SnInNa in P6_3mc | HSE06 | theoretical band gap: 0.00 eV
Na6OSe2 in P-3m1 | PBEsol+D3(BJ) | theoretical band gap: 1.41 eV
Ba3Tl2P4 in C2/c | PBEsol | theoretical band gap: 0.65 eV
rock-salt CdS in Fm-3m | GW (G0W0 from r2SCAN) | theoretical band gap: 1.37 eV; vs experimental value: CdS (phase not stated): band gap 2.42 eV (direct, bulk)
ordered Si0.75Sn0.25 in Pm-3m | TPSS | theoretical band gap: 0.00 eV
Mo3ZrMgO12 in Pna2_1 | HSE06 | theoretical band gap: 4.98 eV
Pd2CaPSi in I4mm | r2SCAN | theoretical band gap: 0.00 eV
CaxBa1−xF2 (x = 0.75) in Pnma, random solid solution | HSE06 | theoretical band gap: 9.29 eV
VAl2ZnO6 in C2/c | HSE06 | theoretical band gap: 2.92 eV
chalcopyrite AgAlSe2 in I-42d | HSE06 | theoretical band gap: 2.30 eV; vs experimental value: band gap 2.55 eV
CoNi2Ag3Pt6 in Pm | HSE06 | theoretical band gap: 0.00 eV
AlSc2La3O9 in C2/c | r2SCAN | theoretical band gap: 4.60 eV
CuSn4 in P4/nbm, (100) surface, 6.3 Å film | HSE06 | theoretical band gap: 0.00 eV
RhSCl in P-3m1 | HSE06 | theoretical band gap: 1.29 eV
SnSr2GeSe4 in P2/m | HSE06 | theoretical band gap: 1.56 eV
InCuMgS3 in Cm | PBEsol | theoretical band gap: 0.45 eV
NbBaO2N in P3_1 | r2SCANh | theoretical band gap: 2.86 eV; vs experimental value: NbBaO2N (alloy, Pm-3m): band gap 1.8 eV (optical absorption edge)
Bi2Sb4O8BrCl in I4/mmm | DD-RSH-CAM | theoretical band gap: 1.81 eV
Pd6SiC2 in P-6 | r2SCAN+rVV10 | theoretical band gap: 0.00 eV
Ti4LaBa3O12 in R32 | r2SCAN | theoretical band gap: 0.00 eV
SnSe in Pnma | HSE06+D3 | theoretical band gap: 0.82 eV; vs experimental value: band gap 0.9 eV (approximate)
Mg6SSe5 in C2/m, (010) surface, 17.2 Å film | HSE06 | theoretical band gap: 2.05 eV
NiLa2 (110) surface in C2/m, t_film = 3.5 Å | HSE06 | theoretical band gap: 0.00 eV
ScLuO3 in P6_3cm | HSE06 | theoretical band gap: 4.71 eV